DFT results

Cs2NaSmBr6 in Fm-3m by r2SCAN+rVV10 => nearest neighbours (Sm–Br) 2.82 Å, nearest neighbours (Na–Br) 2.83 Å, nearest neighbours (Cs–Br) 4.00 Å
MgTa2Ir3 in P4/mmm by r²SCAN => wavelength (dip in reflectance) 600 nm, reflectance (dip in reflectance) 50 %
KLi2LaSb2 in P-3m1 by r2SCAN+rVV10 => nearest neighbours (Li–Sb) 2.76 Å, nearest neighbours (La–Sb) 3.33 Å, nearest neighbours (K–Li) 3.53 Å
K2NiF4-type Sr2SnO4 in I4/mmm, #139, external pressure of 3 GPa by HSE06 => theoretical smallest direct gap 5.136 eV, hole mass (harmonic mean over directions) 1.348 m_e; vs measured: Sr2SnO4 (Cmce) at ambient pressure: optical gap 4.6 eV (roughly, at an unstated temperature, by optical absorption)